At the PET-OMat-S (machine-learned potential) level, Hf2N (space group I41/amd) shows a cell volume per atom of 15.7 Å3/atom.
According to SG4, cubic AuZnIn (space group F-43m) has a cell volume per atom of 20.5 Å3/atom.
At the PET-MAD-S 1.6+D3(BJ) (machine-learned potential) level, tetragonal nitrogen (space group P4_2/mnm) (under 4 GPa pressure) shows a cell volume per atom of 14.7 Å3/atom.
According to r²SCAN+D3(BJ), tetragonal Na2TlNbO4 (space group I-42m) has a cell volume per atom of 16.1 Å3/atom.
According to r²SCAN, orthorhombic Ni5AuZn6 (space group Cmmm) has a cell volume per atom of 12.2 Å3/atom.
At the r²SCAN level, monoclinic Ca2Pd2O5 (space group Pm) shows a cell volume per atom of 12.4 Å3/atom.
In the lab, PdTe2 (P-3m1) shows a volume of 23.90 Å³/atom (113 K, diffraction). At the r²SCAN+rVV10 level, 1T-palladium ditelluride shows a cell volume per atom of 24.5 Å3/atom.
According to DFT-LDA, cubic NaAg3ZrS4 (space group P-43m) has a cell volume per atom of 23.2 Å3/atom.
At the r²SCAN level, tetragonal Ba2Pt3InSn4 (space group P-4m2) shows a cell volume per atom of 25.3 Å3/atom.
According to r²SCAN+D3(BJ)-ATM, monoclinic Na2H2Cl3F (space group Pm) has a cell volume per atom of 18.4 Å3/atom.
According to r²SCAN, hexagonal Ba5Sb3 (space group P6_3/mcm) (without spin polarization) has a cell volume per atom of 43.6 Å3/atom.
At the r²SCAN level, tetragonal Zr4Co3Ga16 (space group P4/mmm) shows a cell volume per atom of 15.9 Å3/atom.